Computed values

## MgCd₂ZnO₄ (space group No. 38)
GGA-PBE results
cell volume per atom: 15.1 Å³ per atom

## Ba₂EuMoO₆ (space group No. 225)
r²SCAN results
cell volume per atom: 15.4 Å³ per atom

## PbMgSe2 (space group R-3m)
GGA-PBEsol results
lowest zone-center optical phonon frequency (negative if imaginary): 66.79 cm⁻¹
Tr(κL)/3 at 300 K: 1.601 W m⁻¹ K⁻¹
lattice thermal conductivity κ⊥ (normal to c) at 300 K: 1.481 W m⁻¹ K⁻¹
c-axis phonon thermal conductivity κph at T = 300 K: 1.842 W m⁻¹ K⁻¹
directionally averaged lattice thermal conductivity at 300 K without isotope scattering: 1.611 W m⁻¹ K⁻¹

## NbRh (space group P4/mmm)
PET-OMAD-S (machine-learned potential) results
cell volume per atom: 15.3 Å³ per atom
lab value: volume = 15.38 Å³/atom (diffraction)

## Rb3Ga4AsBr12 (space group I23)
HSE results
calculated band gap Eg: 4.26 eV

## MnO₂ (space group No. 227), u: 10.0, double counting: following, kelvin: 600
PBEsol+DMFT at 600 K with U = 10 eV results
magnetic-ion character at the poorer band edge in DMFT, set to 0 if gapless or if a wide band determines the gap: 55 %

## LiMn₃Fe₃P₄ (space group No. 187)
GGA-PBE results
formation enthalpy: -0.59 eV/atom

## Pb₃(AsO₄)₂ (space group No. 5)
r2SCAN with spin-orbit coupling results
VBM spin splitting (r2SCAN): 1 meV
r2SCAN spin splitting at the conduction band minimum: 53 meV
valley splitting energy at the top of the valence band with the r2SCAN meta-GGA: 1 meV

## Pt2HgTe (space group P-6m2)
r2SCAN+rVV10 results
cell volume per atom: 20.5 Å³ per atom

## Rb₂CrCl₆ (space group No. 139)
LDA results
1/α at 30.4 nm (TDDFT): 77.1 nm
1/α at 58.4 nm (TDDFT): 8.1 nm
reflectance at a wavelength of 30.4 nm from time-dependent density functional theory: 0.49 %
reflectance at a wavelength of 58.4 nm from time-dependent density functional theory: 11.9 %
α⁻¹(30.4 nm)/α⁻¹(58.4 nm): 9.5

## WTaNb₂C₄ (space group No. 123)
r²SCAN results
remark: doubtful
DOS near EF (about ±0.2 eV): 0.371 states/eV per atom

## BeGeAs2 (space group R3m)
GGA-PBE results
ρ: 4.717 g/cm^3
average nearest-neighbor distance: 2.324 Å
cell length a: 3.866 Å
cell parameter along the c axis: 18.89 Å
average nearest-neighbor distance at the 4-coordinate Ge site: 2.478 Å

## BiF₅ (space group No. 20)
r2SCAN+D4 results
ρ: 5.85 g/cm^3
decomposition energy (negative if stable): 8 meV per atom
lab value: BiF5 (I4/m): density = 5400 kg/m³ (298 K)

## cubic BAs
HSE results
calculated band gap Eg: 1.85 eV
lab value: band gap = 1.82 eV (cubic (zinc blende), single crystal, 300 K, UV-visible absorption)

## VMoC (space group No. 119)
PET-MAD-S 1.6 (machine-learned potential) results
lowest zone-center optical phonon frequency (negative if imaginary): 143.7 cm⁻¹

## MgBeSi (space group No. 129)
r²SCAN results
cell volume per atom: 14.9 Å³ per atom

## SrPd₃B₂ (space group No. 191)
GGA-PBEsol results
formation enthalpy: -0.36 eV/atom

## FeMoF₆ (space group No. 148), transition: Curie
r2SCAN+U fit to orders, mean field results
TC^MFA (total-energy mapping): 337 K

## BaSrB₄C₄ (space group No. 97)
r²SCAN results
ρ: 4.15 g/cm^3
cohesive energy Ec: 6.23 eV/atom

## Sr₂BiTaO₆ (space group No. 38), +1.5% shear, axes [001] and [100]
GGA-PBEsol results
calculated band gap Eg: 1.06 eV

## ordered Sc₀.₅Al₀.₅N (space group No. 160), uniaxial [11̄00] strain of +1.6%
GGA-PBEsol results
cell volume per atom: 12.4 Å³ per atom

## SrTi₃Sn₅ (space group No. 191)
r²SCAN results
ρ: 6.32 g/cm^3
decomposition energy (negative if stable): 72 meV per atom
cohesive energy Ec: 3.95 eV/atom
density of states at the Fermi level: 0.54 per eV per atom

## TeCl2 (space group C2)
r2SCAN+D4 results
cell volume per atom: 31.3 Å³ per atom

## MgZn2S3 (space group P3m1)
LDA results
formation enthalpy: -1.09 eV/atom